Ba(CN)2 [P42/nmc] by r2SCAN meta-GGA -> energy of formation -0.41 eV per atom [observed: Ba(CN)2 (phase not stated): formation enthalpy = -48 kcal/mol, or -0.416 eV/atom (298 K)]
CsF3 (cesium trifluoride) [R-3m, No. 166] by r²SCAN+rVV10 -> energy of formation -1.64 eV per atom
Si3NbN4 [Pm-3m, No. 221] by PET-OMat-S (machine-learned potential) -> energy of formation 0.17 eV per atom
Li4ZnGaAl2 [P-4m2, No. 115] by r2SCAN meta-GGA -> energy of formation -0.28 eV per atom
CoMo2 [Fmmm, No. 69] by MACE-MPA-0 (machine-learned potential) -> energy of formation 0.08 eV per atom
CsMoO2(AsO4) [Fddd, No. 70] by r2SCAN meta-GGA -> energy of formation -1.89 eV per atom
BiSbO2I2 [Cm] by r²SCAN+rVV10 -> energy of formation -1.02 eV per atom
La5Sn3I [P63/mcm] by DFT (PBE) -> energy of formation -0.87 eV per atom
HfTiTe10 [Amm2, No. 38], two-dimensional (2D) nanosheet, 1-layer by PET-OMat-S (machine-learned potential) (remark: doubtful: it includes the strain energy of another functional's geometry) -> energy of formation -0.41 eV per atom
MgRh4Ir4 [P-3m1, No. 164] by r2SCAN meta-GGA -> energy of formation -0.15 eV per atom
UB2O6 (uranyl metaborate) [C2/c, No. 15] by HSE06+D3 -> energy of formation -2.83 eV per atom [observed: formation enthalpy = -2543 kJ/mol (298.15 K, reaction calorimetry)]
Ca2TlN [R-3m, No. 166] by DFT-LDA -> energy of formation -0.87 eV per atom
BaPdTe2 [Cmcm, No. 63] by r²SCAN+rVV10 -> energy of formation -1.12 eV per atom
HfZrC2 [R-3m, No. 166] by r2SCAN meta-GGA -> energy of formation -1.10 eV per atom
NaCrPO4 [Fdd2, No. 43] by r²SCAN+U -> energy of formation -2.38 eV per atom
NaLi3Ba [Cm, No. 8] by r2SCAN meta-GGA -> energy of formation 0.03 eV per atom
TlSnAs [P3m1] by r2SCAN meta-GGA -> energy of formation -0.07 eV per atom
CaTe3 [Im-3m] by DFT (PBEsol) -> energy of formation -0.74 eV per atom
RbMnO2 [I-42d] by DFT (PBE) -> energy of formation -1.56 eV per atom
PdGa [Pnma] by r2SCAN meta-GGA -> energy of formation -0.56 eV per atom [observed: PdGa (P213): formation enthalpy = -143 kJ/mol (by high-temperature direct synthesis calorimetry)]
Cr3MnB2 [Fdd2, No. 43] by r2SCAN meta-GGA -> energy of formation -0.23 eV per atom
(NO2)BF4 [I-4, No. 82] by optB86b-vdW -> energy of formation -1.77 eV per atom
O1-nickel dioxide by r²SCAN+rVV10 -> energy of formation -0.93 eV per atom
RbZnSb [P2_13, No. 198] by r2SCAN meta-GGA -> energy of formation -0.41 eV per atom